Task: estimate the r²SCAN+U result for Li6VCl8 in Fm-3m, cubic.
Answer: density ρ 2.31 g/cm^3 and ΔE vs. competing phases -2 meV atom⁻¹
When it is measured, the density is 2.28 g/cm³ (powder).

Task: estimate the DFT (r2SCAN) result for Ga7Si2P7 in Pmm2.
Answer: larger of the average electron and hole effective masses 0.44 m_0

Task: estimate the DFT (PBEsol) result for rock-salt stannous telluride in Fm-3m, cubic (under 6 GPa pressure).
Answer: calculated energy band gap 0.00 eV
As measured, SnTe (Fm-3m) at ambient pressure has a band gap of 0.2 eV.

Task: estimate the DFT (PBE) result for titanium(III) phosphide in P63/mmc, hexagonal.
Answer: total magnetic moment per atom 0.00 μ_B/atom

Q: What does DFT (PBE) give for thorium monotelluride in Pm-3m, cubic?
A: The density ρ is 10.44 g/cm^3, the ΔE vs. competing phases is -102 meV atom⁻¹, the atomisation energy per atom is 5.44 eV atom⁻¹ and the total DOS at the Fermi energy is 0.49 per eV per atom.
Measurements on it find a density of 10.65 g/cm³ (CsCl type, X-ray density).

Task: estimate the SevenNet-0 (machine-learned potential) result for CrB-type NbB in Cmcm (+0.5% uniaxial strain along [010]).
Answer: strain energy per atom 0.198 meV atom⁻¹ and stress along the uniaxial loading direction (positive for tension) 1.132 GPa

Q: What does DFT (PBEsol) give for the PtNi3Al4(110) surface in P4/mmm, tetragonal (10.2 Å thick layer)?
A: The average nearest-neighbour interatomic distance is 2.461 Å, the slab thickness d between the centres of the outermost atoms is 8.450 Å and the shortest interatomic distance is 2.373 Å.

Q: What does DFT (PBEsol) give for ThIrP in P-6m2, hexagonal?
A: The total magnetic moment per atom is 0.00 μ_B/atom.